| Compound | Space group | System | measured | Functional | Remark | Result |
|---|---|---|---|---|---|---|
| ordered HfTaIn₀.₅Ga₀.₅ | P2/m | 1 + 1 superlattice | - | r2SCAN | - | electronic density of states near the Fermi level (within about 0.4 eV) 0.622 states/eV per atom |
| ordered TaMo₀.₅W₀.₅SiC₃ | Cm | +1.2% biaxial strain in the (001) plane | - | r2SCAN | - | electronic density of states near the Fermi level (within about 0.4 eV) 0.389 states/eV per atom; strain energy 4.049 meV per atom; mean in-plane stress σ∥ (positive = tensile) 4.385 GPa |
| Pd₃Se₄ | C2/m | - | - | HISS | - | electronic density of states near the Fermi level (within about 0.4 eV) 0.324 states/eV per atom |
| Al₄FeMn₃ | P4/mmm | Os_{Fe} defect, 1 in 4 | - | WC | - | electronic density of states near the Fermi level (within about 0.4 eV) 0.839 states/eV per atom; degree of spin polarisation around EF -46.52 %; net magnetic moment of the simulation cell (spin only) 24.69 μ_B; maximum spin magnetic moment on a single atom 2.119 μ_B |
| LiIrPb2O6 | R3 | neutral Li interstitial, 30-atom cell | - | N12 | - | electronic density of states near the Fermi level (within about 0.4 eV) 0.424 states/eV per atom |
| Al₆Ti₁₂CN₅ | P3̄1m | - | - | rMS-RPBEl | - | electronic density of states near the Fermi level (within about 0.4 eV) 0.428 states/eV per atom; Ti₂AlN–Ti₂AlC mixing energy (P63/mmc endmembers as reference) -4.999 meV per atom |
| InYb₂Ge₂ | P4/mbm | Cd_{In} defect, 1 in 6 | - | PBEsol | doubtful: two programs disagree under PBEsol | electronic density of states near the Fermi level (within about 0.4 eV) 4.539 states/eV per atom |
| ordered TaZrS₃Te₀.₅Se₀.₅ | Cm | on the lattice of Ta2Pt2S6TeSe | - | r2SCAN | - | electronic density of states near the Fermi level (within about 0.4 eV) 0.369 states/eV per atom |
| InZn₁₁Ru₂ | P1 | close pair | - | r²SCAN+D3(BJ)-ATM+SOC | - | electronic density of states near the Fermi level (within about 0.4 eV) 0.353 states/eV per atom |
| Sn₃WS₆Se₂ | Pm | - | - | LDA | - | electronic density of states near the Fermi level (within about 0.4 eV) 0.210 states/eV per atom |
| Y4CuSn8 | Pmm2 | Hf substituting for Y (site 3 of 4), 1 in 8 | - | vdW-DF2 | - | electronic density of states near the Fermi level (within about 0.4 eV) 0.368 states/eV per atom |
| CrAu4 | I4/m | spins parallel | CrAu4 (Au4X structure, I4/m): ordered moment 3.2 μB (for Cr, literature magnetic measurement) | HISS | - | electronic density of states near the Fermi level (within about 0.4 eV) 0.249 states/eV per atom; degree of spin polarisation around EF 5.24 %; maximum spin magnetic moment on a single atom 4.160 μ_B |
| Zr₄N₃ | I4/mmm | neutral Nᵢ defect, 35-atom cell | - | HSE06 | - | electronic density of states near the Fermi level (within about 0.4 eV) 0.329 states/eV per atom |
| Ni₃B (trinickel boride) | I4̄ | - | - | r²SCAN+rVV10 | - | electronic density of states near the Fermi level (within about 0.4 eV) 0.824 states/eV per atom |
| Ni₂BaGe₂O₇ | I4/mmm | - | - | PBEsol | not the ground state | electronic density of states near the Fermi level (within about 0.4 eV) 0.268 states/eV per atom; degree of spin polarisation around EF 24.09 %; polycrystalline shear modulus in the Voigt-Reuss-Hill approximation 90.03 GPa; Young's modulus E in the Hill approximation 230.4 GPa; elastic modulus C11 283.4 GPa; elastic modulus C12 109.4 GPa |
| Al₄ScLuS₈ | C2/m | on the lattice of LuScIn4S8 | - | HSE06 | - | electronic density of states near the Fermi level (within about 0.4 eV) 0.304 states/eV per atom |
| Cu₂₁Ir₂Ag | P2/m | - | - | HSE12 | - | electronic density of states near the Fermi level (within about 0.4 eV) 0.276 states/eV per atom |
| MoTaS₃Te | Pm | neutral V_{Ta} defect (4-fold site), 24-atom cell | - | HISS | - | electronic density of states near the Fermi level (within about 0.4 eV) 0.160 states/eV per atom |
| Ge₆Si₅C₃ | Cm | neutral V_{Ge} defect (site 6 of 6), 28-atom cell | - | r²SCAN+SOC | - | electronic density of states near the Fermi level (within about 0.4 eV) 0.092 states/eV per atom |
| indium monoantimonide-IV | Cmcm | Ir_{In} defect (site 1 of 2), 1 in 12 | - | HSEsol | - | electronic density of states near the Fermi level (within about 0.4 eV) 0.349 states/eV per atom |
| ordered CaGa₀.₅Al₀.₅ | Cmcm | - | - | HISS | - | electronic density of states near the Fermi level (within about 0.4 eV) 0.432 states/eV per atom |
| Sn₈InCuAu₆ | P3̄m1 | - | - | r2SCAN | doubtful | electronic density of states near the Fermi level (within about 0.4 eV) 0.327 states/eV per atom |
| RhCoTiSi | Cmmm | at 5 GPa | - | PBEsol | - | electronic density of states near the Fermi level (within about 0.4 eV) 0.642 states/eV per atom |
| InZn₃Sr₂Ge₄ | P4̄m2 | Si_{Ge} defect (site 3 of 3), 25% Si | - | MN15-L | - | electronic density of states near the Fermi level (within about 0.4 eV) 0.212 states/eV per atom |